[r2SCAN+rVV10] RaOs₂B₂ (I4/mmm): calculated E_g = 0.00 eV
[r2SCAN+rVV10] Rb₂SeCl₄ (P4/mmm): density ρ = 2.90 g/cm³, E_compound − E_competing phases = 45 meV per atom, E_coh = 2.88 eV per atom
[PET-OMat-S (machine-learned potential)] ordered SbP₁.₅As₀.₅Al (P3m1): atomic volume = 26.9 Å³ per atom
[the Bethe-Salpeter equation (on r2SCAN's bands)] thorium oxide (P3̄m1), gap: G0W0: E_b^BSE (lowest singlet exciton) = 1.067 eV, energy of the first bright exciton relative to the lowest singlet exciton = 148 meV, total oscillator strength of the lowest bright exciton = 3.00 per nm³, ΔE_ST = 185.7 meV
[DFT (PBEsol)] ordered Ti₀.₅Zr₀.₅Ni (Fm3̄m), using the TiNi₂Al cell parameters: lowest q = 0 optical phonon frequency ν_opt (minus sign if imaginary) = 125.9 cm^-1
[HSE06@PBE] ordered Mg₀.₅Zn₀.₅O (P6̄m2), (0001) in-plane biaxial strain of +2%, no out-of-plane cell relaxation: calculated E_g (direct) = 3.685 eV [measured: Mg0.5Zn0.5O (alloy, P63mc): band gap 4.5 eV (film)]
[r2SCAN+U] Rb₂MnCl₆ (Fm3̄m): density ρ = 2.98 g/cm³, E_compound − E_competing phases = -30 meV per atom
[r2SCAN+rVV10] Ga4SnTe4Se (R3m): atomic volume = 30.5 Å³ per atom